Computed values

[r2SCAN+rVV10] tetragonal CdZnTe2(112) [zincblende (110)] on top of cubic ZrO2(110): work of separation = 0.77 J/m², shortest distance across = 1.86 Å, interface dipole = 1.47 eV
[HSE06+D3] C2N2S3 (Pnma), at 6 GPa: lattice constant a = 9.622 Å, lattice constant b = 11.85 Å, lattice constant c = 3.716 Å, density = 2.323 g/cm³, mean distance to the nearest neighbour = 1.428 Å, shortest distance from S to its first shell of neighbours = 1.664 Å [experimental value: C2N2S3 (Pnma): a = 10.14, b = 12.82, c = 4.35 Å (diffraction, on the paper's own axes)]
[MACE-MPA-0 (machine-learned potential)] Mg4S2SeTe (No. 156), biaxial ε_∥ = -1%, (0001) plane: energy relative to the unstrained cell = 1.222 meV/atom, mean in-plane stress, positive in tension = -0.730 GPa
[DFT (r2SCAN)] Nd4Zr3TiO14 (No. 166), (10-11) surface plane: surface energy = 1.13 J/m²